Simulation summary

rev-vdW-DF2 gives L12 CrPt3 in Pm-3m a D(E) averaged from about 0.4 eV below to about 0.4 eV above EF of 1.135 states/eV per atom, a near-EF spin polarization of 58.13 % and a largest single-site spin moment (m_max) of 2.736 μB. Measurements on it find an ordered moment of 2.88 μB (for Cr, polarized neutron diffraction). r2SCAN+rVV10 gives orthorhombic Ca1 Sn4 Te5 in Immm an E_hull of 19 meV per atom, a cohesive energy Ec of 3.45 eV per atom, a calculated density of 6.00 g/cm^3 and a formation energy per atom including spin-orbit coupling of -0.581 eV per atom. DFT (r2SCAN) predicts that a Zr dopant on a Ti site (Zr_Ti) in cubic In1 N1 Ti3 in Pm-3m (16.7% Zr doping) (remark: doubtful: the cells may differ in a second way, such as a distortion that only some of them made, so their differences needn't come from the stated change) has an average of the 2 shortest interatomic distances from the doping site of 2.313 Å. HSE06+D3 gives β-PbO in Pbcm (at 2 GPa) a conduction-band effective mass of 0.31 m₀.